r²SCAN run on Zn17La2 (#166) finished: calculated band gap = 0.00 eV
HSE run on PtRb4O2 (#166) finished: calculated band gap = 2.20 eV
r²SCAN+U run on Cu3CaO4 (#65) finished: calculated band gap = 1.33 eV
WC run on gallium tantalate (#65) finished: calculated band gap = 2.07 eV; vs experiment: GaTaO4 (P2/c): band gap 4.61 eV (powder, diffuse reflectance)
DFT-LDA run on LiScPd2 (P4/mmm) finished: calculated band gap = 0.00 eV
PBE0 run on Ga4P2AsSb (P-4m2) finished: calculated band gap = 2.01 eV
HSE run on Li2CdO2 (P-3m1) finished: calculated band gap = 3.61 eV
HSE run on CrSrKO4 (#62) finished: calculated band gap = 2.09 eV
HSE run on GeNb2O6 (#15) finished: calculated band gap = 2.75 eV
HSE run on Ga2EuSe4 (#70), on the r2SCAN+rVV10 structure finished: calculated band gap = 2.11 eV
HLE17 run on Ti2Se3 (#11) finished: calculated band gap = 0.00 eV
HSE run on americium oxychloride (#129), +2.25% uniaxial strain along [110] (remark: doubtful) finished: calculated band gap = 2.26 eV
HSE run on LuScAsTe (R3m) finished: calculated band gap = 0.00 eV
HSE run on BaCuP (P63/mmc) finished: calculated band gap = 0.00 eV
r²SCAN run on ZnCu4Ca2Si3 (#115) finished: calculated band gap = 0.00 eV
GW (G0W0@r²SCAN) run on Sr3Ti2O5F4 (I4/mmm) finished: calculated band gap = 3.52 eV; vs experiment: band gap 3.51 eV (powder, 295 K, diffuse reflectance)
r²SCAN run on ZnGeF4 (#4) finished: calculated band gap = 2.70 eV
r²SCAN0 run on wolframite-type indium vanadate, +2.4% biaxial strain in the (001) plane finished: calculated band gap = 4.03 eV
DSH run on Al2AuAgS4 (#156), 1 + 1 superlattice finished: calculated band gap = 2.67 eV
HSE run on C5H11CoNO7S (#4) finished: calculated band gap = 4.76 eV
HSE run on huntite-type holmium aluminum borate (remark: 4f levels left out) finished: calculated band gap = 7.55 eV
HSE run on CuLuBaTe2Se (#63) finished: calculated band gap = 1.26 eV
r²SCAN+U+rVV10 run on CuUCl6 (C2/m) finished: calculated band gap = 1.00 eV
optPBE-vdW run on HgCs2Se2 (#12) finished: calculated band gap = 1.50 eV; vs experiment: HgCs2Se2 (Pbam): optical gap 3.0 eV (at an unstated temperature, by diffuse reflectance, on a powder)
HSE run on CuBaSe2, (001)-cut slab, about 9 Å thick (on the ordered crystal's own axes), with Te for the outermost Se finished: calculated band gap = 0.00 eV
HSE run on PuCe2K2S6 (#12) finished: calculated band gap = 0.86 eV
OFR2 run on KLuO2 (P63/mmc), at 10 GPa finished: calculated band gap = 3.71 eV
GW (G0W0@r²SCAN) run on Al4CdSe7 (#15) finished: calculated band gap = 2.16 eV
HSE run on D019 GaFe3 (#194), (10-10) surface plane, 4.4 Å film finished: calculated band gap = 0.00 eV
r²SCAN+rVV10 run on In2Hg3S6 (#146) finished: calculated band gap = 0.91 eV
PBEsol0 run on lead telluride (#194), -0.8% uniaxial strain along [11-20] finished: calculated band gap = 0.86 eV; vs experiment: unstrained PbTe (rock salt, Fm-3m): band gap 0.19 eV (4 K, earlier experiment)
HISS run on SnMn3 (#194), +1.2% shear strain between [0001] and [1-100] finished: calculated band gap = 0.00 eV